Computed values

Ba2Ti2SiO8 (#7), gap: HSE06 by the Bethe-Salpeter equation (on r2SCAN's bands, from HSE06's gap) => E_opt (lowest bright exciton, band gap from HSE06) 4.11 eV
BaNb2O6 (P-3) by PBEsol, Reuss's bound at 300 K => PBEsol Reuss bulk modulus KR at 300 K 77 GPa
Hf3TiN4 (#11), +2.4% biaxial strain parallel to (100), zero out-of-plane strain by PBEsol => electronic density of states near the Fermi level (within about 0.4 eV) 0.342 states/eV per atom, strain-induced change in total energy 24.51 meV/atom, mean in-plane stress (negative in compression) 14.41 GPa
Cs3K(TeO3)2 (#164) by r2SCAN+rVV10 => V/N 24 Å^3/atom
CsLaF4 (#123) by evGW0 => computed band gap Eg 10.1 eV
PrPt (Cmcm) by r2SCAN => ρ_calc 11.30 g cm⁻³, formation energy with respect to competing phases -88 meV/atom, DOS at the Fermi level 0.64 per eV per atom
fluorite-type CuAl2 by PBEsol => V/N 16 Å^3/atom [experiment: CuAl2 (I4/mcm): volume 14.96 Å³/atom (diffraction)]
Ac2CCl2 (#166) by r2SCAN+D4 => V/N 29 Å^3/atom
Hf3Zr2CoSn3 (#193) by r2SCAN => formation energy from the elements -0.5 eV/atom
ScAlAs2 (#115) by PBE => formation energy from the elements -0.6 eV/atom
GaP doped to 10^18.5 cm⁻³ with zinc, grown at 700 °C in 10^−2 bar of hydrogen with the anion chemical potential a fraction 0.2 of the way from the anion-poor to the anion-rich limit, and subsequently annealed at 500 °C by VASP (PBEsol with hybrid band edges) => log10 p (cm^-3) 18.22, log10 of the solid solubility limit in atoms/cm³ 18.41, solute supersaturation Δμ 0.0199 eV
delta-Al3Ni2 (P-3m1), +3% uniaxial strain along [0001], other dimensions held by PW91 => electronic density of states near the Fermi level (within about 0.2 eV) 0.276 states/eV per atom, axial stress under uniaxial loading (tensile positive) 7.684 GPa
ZnW2O5Cl4 (I-4m2) by r2SCAN+D4 (remark: or more) => effective electron mass mn* in the direction of largest mass 50 mₑ
PbLa2I2 (#164) by r2SCAN+rVV10 => V/N 41 Å^3/atom
La2MgSnO6 (P21/c) by PBE0 => Eg^PBE0 6.52 eV
AlCu3 (#187) by PET-OMat-S (machine-learned potential) => formation energy from the elements -0.1 eV/atom [experiment: AlCu3 (phase not stated): formation enthalpy -16.8 kcal/mol (298 K)]
K3MnBr5 (#193) by r2SCAN+U+rVV10 => V/N 30 Å^3/atom
cubic perovskite CsCaF3, spin polarisation off by r2SCAN+rVV10 => ρ_calc 4.22 g cm⁻³, cohesive energy 4.92 eV/atom
orthorhombic Ru2Ge3 by r2SCAN+rVV10 => ρ_calc 9.27 g cm⁻³, cohesive energy 5.46 eV/atom [experiment: density 9.23 g/cm³ (orthorhombic Ru2Ge3 type, X-ray density)]
TlSn2Sb (P4/mmm) by r2SCAN+rVV10 => net spin moment 0.0 μ_B/atom
LiBiO2 (#72) by r2SCAN+rVV10 => net spin moment 0.0 μ_B/atom
LiCa3F6 (R-3m) by rev-vdW-DF2 => ρ_calc 2.67 g cm⁻³, formation energy with respect to competing phases 64 meV/atom, DOS at the Fermi level 0.10 per eV per atom
BaIr2P2 (#139) by PBEsol => V/N 19 Å^3/atom [experiment: volume 19.58 Å³/atom (diffraction)]
RbK2TbCl6 (#146) by r2SCAN => V/N 33 Å^3/atom